compound	space group	system	theory	remark	highest optical phonon frequency at Γ [cm-1]	lab value
TlGeI₃	Pnma	-	r²SCAN+rVV10	without LO-TO splitting	170	-
LiTaO₃	Pnma	-	r²SCAN	has imaginary modes; without LO-TO splitting	830	-
HfS₂	R-3m	-	r²SCAN+rVV10	without LO-TO splitting	335	HfS2 (1T, P-3m1): highest zone-centre phonon = 340.2 cm⁻¹ (300 K, Raman scattering)
SrMgO2	P4/nmm	-	AM05	without LO-TO splitting	617	-
PbAg2SnS4	Imma	-	PET-MAD-S 1.6 (machine-learned potential)	without LO-TO splitting	265	-
HfThBr₈	I-4m2	at the lattice parameters of HfThCl₈	r²SCAN	without LO-TO splitting	279	-
Ta₂W₂Nb	C2/m	-	GGA-PBEsol	without LO-TO splitting	219	-
Au₂CuSi	P4/mmm	-	GGA-PBEsol	without LO-TO splitting	179	-
Hf4C3N	P4/mmm	-	GGA-PBEsol	without LO-TO splitting	617	-
D03 Cu₃Al	-	ε_biax = +2% in the (111) plane, all other strains zero	EAM (force field)	without LO-TO splitting	254	-
Rb₂TcF₆	P-3m1	-	r²SCAN	without LO-TO splitting	596	-
Ag₃AsSe₄	P-43m	-	r²SCAN	without LO-TO splitting	233	-
CoPt₂Al₄	C2/m	-	SevenNet-0 (machine-learned potential)	without LO-TO splitting	334	-
Gd₃Y₅O₁₂	P1	-	r²SCAN	without LO-TO splitting	583	-
TiSnPtSe6	P3m1	+2.4% biaxial strain in the (0001) plane	rVV10	without LO-TO splitting	233	-
KScTe₂	R-3m	-	r²SCAN+D3(BJ)-ATM	without LO-TO splitting	243	-